Simulation summary

With PBE, we obtain for U2RhC2 (I4/mmm) a density of 13.36 g/cm³, an energy above competing phases of -34 meV/atom, a cohesive energy of 7.11 eV/atom and a states at Fermi level of 1.66 per eV per atom. With r2SCAN, we obtain for monoclinic aluminum titanium tantalum oxide AlTiTaO6 (P2) a magnetic moment of 0.00 μB per atom. Calculations on cubic Cs4Cl3F (Pm-3m) with PBEsol yield a volume of 38.4 Å³ per atom. With HSE06, we obtain for trigonal TiGe2O6 (P-31m) a computed band gap of 3.77 eV. Calculations on 1H-AlCaSi with phonons alone in r2SCAN, at 300 K yield a mean free path of electrons at 300 K in r2SCAN of 4.2 nm. With PBEsol, we obtain for orthorhombic lanthanum ruthenium boride LaRuB4 (Cmmm) a mean linear thermal expansion at 300 K in the full quasi-harmonic approximation by PBEsol of 6.2 10⁻⁶/K and a share of the other modes' expansion at 300 K that stiffening modes cancel, by PBEsol of 0.0 %. Calculations on tetragonal intermetallic PdRh (P4/mmm) with PBEsol yield a longitudinal speed of sound in a polycrystal of 5.599 km/s, a transverse speed of sound in a polycrystal of 2.894 km/s and an elastic Debye temperature of 399.7 K. With r2SCAN, we obtain for trigonal intermetallic Sc2CuGa3 (P3m1) a density of 5.83 g/cm³, an energy above competing phases of -19 meV/atom and a states at Fermi level of 0.17 per eV per atom. Calculations on orthorhombic barium sulfide Ba3S2 (Fddd) with r2SCAN+rVV10 yield a formation energy of -1.89 eV per atom. With r2SCAN, we obtain for SrAlHO2 (Ima2) a density of 4.44 g/cm³ and a cohesive energy of 5.16 eV/atom. Calculations on orthorhombic indium sulfide (Pbcn) with r2SCAN+rVV10 yield a density of 5.06 g/cm³, an energy above competing phases of 30 meV/atom and a cohesive energy of 3.65 eV/atom. As measured, In2S3 (I41/amd) has a cohesive energy of 3.45 eV per atom (heats of formation). As measured, In2S3 (β, I41/amd) has a density of 4.61 g/cm³. Calculations on antifluorite magnesium silicide (under uniaxial strain of +3% in the [001] direction) with WC yield a volume of 22.0 Å³ per atom. As measured, unstrained Mg2Si (Fm-3m) has a volume of 21.22 Å³/atom (diffraction). Calculations on tetragonal lead lanthanum sulfide PbLa2S4 (I-42d) with HSE06 yield a magnetic moment of 0.00 μB per atom. With r2SCAN, we obtain for TlPtF6 (R-3) a formation energy of -1.69 eV per atom. Calculations on orthorhombic palladium titanium fluoride PdTiF8 (Imm2) with r2SCAN yield a volume of 12.6 Å³ per atom. With r2SCAN, we obtain for monoclinic niobium oxyphosphate (C2/c) a density of 3.79 g/cm³, an energy above competing phases of 19 meV/atom and a cohesive energy of 6.11 eV/atom.